r²SCAN+U predicts that tantalum vanadium oxide (TaVO4) (space group #13) has a bulk/shear modulus ratio of 2.43, a longitudinal acoustic velocity of 6.75 km/s, a shear-wave speed c_s of 3.48 km/s, a mean sound velocity v_m of 3.90 km/s, a Debye temp. of 523 K and a minimum lattice thermal conductivity κ_min of 1.5 W/(m·K).
r²SCAN+U predicts that potassium calcium plutonium chloride (KCaPuCl6) (space group #163) has an average volume of potassium atoms by Bader partitioning of 22.7 Å³, an average volume of calcium atoms by Bader partitioning of 13.2 Å³, an average volume of plutonium atoms by Bader partitioning of 20.6 Å³ and an average volume of chlorine atoms by Bader partitioning of 37.5 Å³.
HSE06 + SOC predicts that silver cadmium indium selenide (AgCd2InSe4) (space group #121) has an intrinsic S at 600 K of -719 μV K⁻¹ and an intrinsic S at 900 K of -476 μV K⁻¹.
DFT-r2SCAN gives lithium manganese oxide (LiMnO4) (space group #63) (at T = 300 K) a phonon thermal conductivity of 1.7 W/(m·K), an isotope-pure lattice thermal conductivity (LTC) of 1.7 W/(m·K), a lattice thermal conductivity including grain-boundary scattering (100 nm grains) of 1.6 W/(m·K), a thermal diffusivity due to phonons of 0.70 mm²/s, a constant-volume heat capacity of 2.50 MJ/(m³ K) and a C_v-weighted anharmonic phonon linewidth as % of frequency of 7.8.
r²SCANh predicts that magnesium tungsten oxide (MgWO4) (space group #2) has a calculated band gap E_g of 4.29 eV. Experimentally, MgWO4 (wolframite, monoclinic, P2/c) has a band gap of 4.06 eV.
r²SCAN+U gives CrO7P2 (space group #15) a calculated band gap E_g of 0.41 eV.
DFT-r2SCAN gives the La-Ce-Pt compound LaCePt8 (space group #123) (superlattice, 1/1 stacking) an electronic density of states near the Fermi level (within about 0.4 eV) of 1.317 states/eV per atom.
HSE06 + SOC predicts that barium tin oxide (BaSn2O3) (space group #15) has an intrinsic S at 900 K of -62 μV K⁻¹.
PET-OMat-S (machine-learned potential) predicts that the La-Ir-Pt compound LaIrPt (space group #187) has a B_0 of 129 GPa.
DFT-r2SCAN gives a (10-1)-oriented surface of calcium lutetium tantalum nitride (Ca2LuTaN4) (space group #13) an E_surf of 0.96 J m-2.
DFT-r2SCAN predicts that the (0001) surface of Cu6Ge (space group R-3m) (ending in half a plane of Ge over Cu) has a scalar surface stress ½ Tr f (positive if tensile) of 2.4 N/m.
DFT-r2SCAN predicts that strontium lutetium oxide (Sr3Lu4O9) (space group #155) has a 11 component of the elastic stiffness tensor in Voigt notation of 220 GPa, a 12 component of the elastic stiffness tensor in Voigt notation of 101 GPa, a 13 component of the elastic stiffness tensor in Voigt notation of 61.7 GPa, a 33 component of the elastic stiffness tensor in Voigt notation of 243 GPa, a 44 component of the elastic stiffness tensor in Voigt notation of 43.4 GPa and a 14 component of the elastic stiffness tensor in Voigt notation of -3.3 GPa.
DFT-r2SCAN predicts that the (010) surface of ZrSSe (space group Pnma) (7.7 Å film) has a surface electron affinity (EA) of 4.57 eV.
DFT-r2SCAN predicts that A15 GeMo3 has a superconducting pairing gap of 0.19 meV, a superconducting gap spread of 37 %, a London penetration depth λ_L of 41 nm, a coherence length in the superconducting state of 480 nm, a phonon-enhanced Sommerfeld coefficient of 6.6 mJ/(K² mol of formula units) and a density of states at the Fermi level for both spins of 0.48 per eV per atom.
DFT-r2SCAN predicts that BiKO6PbTe (space group #3) has a net magnetization of 0.00 μB per atom.
DFT-r2SCAN gives the Ca-In-Al compound Ca2In8Al (space group #123) a first-neighbor distance r(In–Al) of 2.88 angstrom, a shortest In–In distance of 3.17 angstrom and a first-neighbor distance r(Ca–In) of 3.27 angstrom.